Calculated properties

compound; symmetry; case; theory; volume [Å³/atom]; lab value
Ba3Cu2Zn2Sb4; P-3m1; -; r²SCAN+rVV10; 28.6; -
ordered W0.8125Mo0.1875; Amm2; -; r²SCAN; 15.9; -
Fe3TiSb2(PO4)6; P1; -; r²SCAN+U; 13.2; -
RbMg4Sb3; P4/mmm; -; PET-OMat-S (machine-learned potential); 32.0; -
BiRh3S6; P63/m; -; r²SCAN+rVV10; 18.3; -
Ta5Ru; C2/m; -0.5% (001) biaxial strain; r²SCAN; 17.1; -
Ru2Co8In5Ga; I4/mmm; -; r²SCAN; 14.2; -
Ta36SnSi17C18; P-6m2; -; GGA-PBEsol; 13.6; -
Mn3IrCu3Te; C2/m; -; r²SCAN; 14.4; -
Ba4GeSb; Pnma; -; r²SCAN; 41.3; -
Na2HP3O9; P-1; -; r²SCAN; 12.4; volume = 12.55 Å³/atom (diffraction)
DyNi4Cd; F-43m; -; r²SCAN; 14.0; -
Mg2ScPaS6; R3; -; r²SCAN; 22.0; -
KInAs; C2/m; -; r²SCAN; 31.2; -
MnCo2As; I-4; -; r²SCAN; 12.8; -
CaCrP2O7; P-1; -; HSE06; 12.4; volume = 11.85 Å³/atom (diffraction)